DFT results

Mn(CO3)2 (space group P21/c, no. 14) by r²SCAN+U → bulk modulus 54 GPa
Ti10Sn6Si (space group P-31m, no. 162) by r²SCAN → bulk modulus 117 GPa
TlFe3(SO4)2(OH)6 (space group R-3m, no. 166) by r²SCAN+U → bulk modulus 50 GPa
Rb2Li2CeSe4 (space group C2/m, no. 12) by r²SCAN+rVV10 → bulk modulus 31 GPa
CuCrF8 (space group I4/m) by r²SCAN+U+rVV10 → bulk modulus 22 GPa
Sr2RuGa3 (space group P63/mmc, no. 194) by r²SCAN → bulk modulus 56 GPa
elpasolite Cs2LiTmCl6 by r²SCAN → bulk modulus 24 GPa
CsCl-type KCl by r²SCAN+rVV10 → bulk modulus 25 GPa [measured: bulk modulus 28.7 GPa (B2, powder, isothermal, high-pressure phase, extrapolated to zero pressure, derivative assumed 4, static compression)]
BaCaAgF7 (space group P21/c) by r²SCAN → bulk modulus 50 GPa
orthorhombic MnCoGe by r²SCAN → bulk modulus 152 GPa
Ti4AlC2Sb (space group P-6m2) by r²SCAN → bulk modulus 145 GPa
CoB2O4 (space group Cc, no. 9) by r²SCAN+U → bulk modulus 179 GPa
Ba2Pd2Zn (space group Immm) by r²SCAN → bulk modulus 39 GPa
NdMgNi4 (space group F-43m) by r²SCAN → bulk modulus 126 GPa
HfTiI6 (space group C2/m) by r²SCAN+U+rVV10 → bulk modulus 12 GPa
W2Ir2PtB5 (space group Imm2, no. 44) by r²SCAN → bulk modulus 307 GPa
PbAl2ZrO6 (space group P-3m1, no. 164) by MACE-MPA-0 (machine-learned potential) → bulk modulus 135 GPa
MgO (space group F-43m) by r²SCAN → bulk modulus 126 GPa [measured: MgO (Fm-3m): bulk modulus 163.1 GPa (experimental value quoted from Sinogeikin and Bass)]
Pd2Mg3 (space group P-3m1, no. 164) by SG4 → bulk modulus 75 GPa
HfVO4 (space group C2/m, no. 12) by r²SCAN+U → bulk modulus 152 GPa
PdMn (space group P4/mmm, no. 123) by r²SCAN → bulk modulus 138 GPa
HgC3NH4Cl2 (space group P-1) by r²SCAN+rVV10 → bulk modulus 14 GPa
CaAg2V4O12 (space group P4/nbm) by r²SCAN → bulk modulus 65 GPa
Rh2NiCuAl4 (space group Amm2, no. 38), on the lattice of Co2NiCuAl4 by r²SCAN → bulk modulus 264 GPa
B2AsSb (space group R3m, no. 160) by PET-MAD-S 1.6 (machine-learned potential) → bulk modulus 118 GPa
CaMnGe2O6 (space group C2/c) by r²SCAN+U → bulk modulus 101 GPa
Ge31Si (space group P3m1, no. 156) by r²SCAN → bulk modulus 72 GPa
Mg3Ta3Pd4 (space group P4/mmm, no. 123) by GGA-PBEsol → bulk modulus 135 GPa
Hg3Zn4S7 (space group I-4m2, no. 119) by Stillinger-Weber (force field) → bulk modulus 77 GPa
FeVSi2O6 (space group P21/c, no. 14) by r²SCAN+U → bulk modulus 109 GPa
KNbF6 (space group Fm-3m, no. 225) by GGA-PBEsol → bulk modulus 15 GPa
TiV2Ga3 (space group Cmmm, no. 65) by HSE → bulk modulus 150 GPa